Simulation summary

According to r²SCAN+rVV10, orthorhombic Ba3BAsS7 (Pnma) (remark: without LO-TO splitting) has a highest phonon wavenumber at q = 0 (without LO–TO splitting) of 864 cm^-1.

At the DFT-r2SCAN level, monoclinic zirconia (P21/c) shows a V/N of 11.8 A^3/atom. In experiments on it, the volume is 11.72 Å³/atom (diffraction).

According to DFT-r2SCAN, orthorhombic HfGaSn (Cmcm) has a smallest gallium–gallium separation d_min of 2.57 Å, a smallest tin–tin separation d_min of 2.87 Å and a first-neighbor distance r(Hf–Ga) of 2.92 Å.

According to PET-OMAD-S (machine-learned potential), cubic WSe3 (tungsten triselenide) (Pm-3m) (+2.4% isotropic strain within the (001) plane) has a lowest zone-centre optic mode frequency (negative when imaginary) of -73.96 cm^-1.

At the rev-vdW-DF2 level, a 2D sheet of monoclinic MoReSe4 (Cm) (2 layers thick) (remark: doubtful: the average over energy may be far from the value at the Fermi level itself, and can even change the other way) shows a density of electronic states g(E) within roughly 0.2 eV on either side of the Fermi level of 0.448 states/eV per atom.

At the r²SCAN+rVV10 level, triclinic C5H4O2N4 (P-1) shows a formation energy of -0.33 eV atom⁻¹.

At the a dielectric-dependent hybrid with spin–orbit coupling level, the BaSnO3/BaxSr1−xHfO3 (x = 0.5) heterojunction on LaInO3(001) (remark: this method failed a lab check: barrier for electrons) shows a CBM of the second layer relative to the first layer of 3.03 eV.

According to r²SCAN+rVV10 with HSE06 band edges, S_{Se} in triclinic ScPSe3S (P-1) (Wyckoff position 2i (0.12, 0.54, 0.79), at the chemical potential limit that most favours the defect) has a formation energy E_f of the defect with charge 0 for a Fermi level at the top of the valence band of 0.01 eV and a formation energy E_f of the defect with charge -2 for a Fermi level at the top of the valence band of 4.61 eV.

According to r²SCAN with HSE06 band edges, Sr_{Ba} in mazorite (barium phosphate) (3a position (0, 0, 0), optimal growth conditions for forming this defect) (remark: further charges may be stable) has a ΔH_f (E_F = E_VBM + E_g/2) of 0.03 eV.

According to DFT-HSE06, MnSc2SnO6 (R3) has a calculated E_g of 3.62 eV.

According to DFT-r2SCAN, rhombohedral ZnGa4As4S (R3m) has a V/N of 22.2 A^3/atom.

At the AM05 level, RhCu2Ga (P4/mmm) shows a V/N of 12.5 A^3/atom.

According to DFT-r2SCAN, monoclinic K3VO(CO3)(O2)2 (Cm) has a heat capacity per unit mass at constant volume and 298 K of 0.764 J g⁻¹ K⁻¹.

At the r²SCAN+rVV10 level, trigonal Cr2GeTe6 (P-31m) shows a G-modulus of 19.0 GPa, a modulus of elasticity of 50.5 GPa, a Poisson ratio of 0.33, a volumetric mass density of 6.60 g cm⁻³, a bulk modulus B of 48.5 GPa and an elastic anisotropy index Aᵁ of 0.84.

According to DFT-r2SCAN, orthorhombic Nb12IrGa3 (Pmmm) has a Nb 4d PDOS at E_F (states/eV/Nb atom) of 1.07, an Ir 5d PDOS at E_F (states/eV/Ir atom) of 0.30, a Ga 4s PDOS at E_F (states/eV/Ga atom) of 0.038 and a Ga 4p PDOS at E_F (states/eV/Ga atom) of 0.27.

At the DFT-HSE06 level, tetragonal MgAgZn2 (I4/mmm) shows a V/N of 16.6 A^3/atom.